Computed values

Task: estimate the r2SCAN meta-GGA result for Ba2SrWO6 [R3].
Answer: formation energy per atom -2.89 eV atom⁻¹

Task: estimate the r2SCAN meta-GGA result for 4H-BaMnO₃.
Answer: formation energy per atom -2.61 eV atom⁻¹

Task: estimate the DFT (PBEsol) result for AgAl [R-3m, no. 166].
Answer: cell volume per atom 16.3 Å^3/atom
Measurements on it find a volume of 17.18 Å³/atom (diffraction).

Q: What does DFT (PBE) give for RhSn₄ [R-3m, no. 166]?
A: The formation energy per atom is -0.18 eV atom⁻¹.

Q: What does DFT (PBEsol) give for SrCu₂Se₂ [I4/mmm, no. 139] (remark: doubtful)?
A: The m_h* (harmonic average over directions) is 1.137 m_0.

Q: What does r2SCAN meta-GGA give for LiPtH₃ [Pm-3m, no. 221]?
A: The calculated density is 7.87 g cm⁻³, the energy relative to the most stable decomposition products is 17 meV/atom, the E_coh is 3.22 eV atom⁻¹ and the electronic DOS g(E_F) is 0.10 per eV per atom.

Q: What does DFT (PBE) give for fluorite-type SnO2 [Fm-3m]?
A: The formation energy per atom is -1.38 eV atom⁻¹.
In the lab, SnO2 (rutile, P42/mnm) shows a formation enthalpy of -138.8 kcal/mol.

Q: What does r2SCAN+rVV10 give for SbTe₂ [P-3m1, no. 164]?
A: The solar absorptivity of a planar surface is 42 %, the Q_LSP (−ε′/ε″) at 633 nm is 0.00, the optical reflectance for 633 nm light is 44 %, the visible light transmission (VLT) at 10 nm film thickness is 15 %, the 633 nm reflectivity contrast between light polarizations is 4 points and the imaginary part of the interband dielectric function averaged over 800–2500 nm is 27.6.

Task: estimate the r2SCAN+rVV10 result for Si(BO₃)Cl [P-3, no. 147].
Answer: layer exfoliation energy 11.4 meV/Å²

Task: estimate the DFT (PBEsol) result for Ru₂Co₅Ge₂Si₂ [P3m1, no. 156].
Answer: formation energy per atom -0.21 eV atom⁻¹

Task: estimate the r2SCAN+D3(BJ)-ATM result for a sheet of GaTeCl [Pnnm, no. 58] (number of layers: 3).
Answer: cleavage energy 0.21 J/m2

Q: What does HSE06 hybrid DFT give for TiSi₂O₆ [C2/c, no. 15]?
A: The calculated smallest direct gap is 6.22 eV.

Task: estimate the PET-OMAD-S (machine-learned potential) result for InBAs₂ [P-4m2, no. 115].
Answer: minimum optical phonon frequency ω_min at the Γ point (imaginary modes negative) 64.21 1/cm

Q: What does r2SCAN meta-GGA give for Na₂C₂ [I4₁/acd, no. 142]?
A: The calculated density is 1.64 g cm⁻³ and the E_coh is 4.23 eV atom⁻¹.
In experiments on Na2C2 (I41/acd), the density is 1.58 g/cm³ (288 K).

Q: What does VASP (HSE06 on PBE+U geometries) give for Ca-doped Al₂₂Ga₁₄N₃₆?
A: The E_t − E_v is 1.055 eV, the decimal logarithm of the coefficient of hole capture is -7.30 cm³/s, the temperature of the DLTS peak is 496 K and the radiative capture coefficient for electrons is 0.176 10⁻¹³ cm³/s.

Q: What does PET-OMat-S+D3(BJ) (machine-learned potential) give for B3 ZnO (+2.4% biaxial strain parallel to (001), zero out-of-plane strain)?
A: The minimum optical phonon frequency ω_min at the Γ point (imaginary modes negative) is 336.3 1/cm.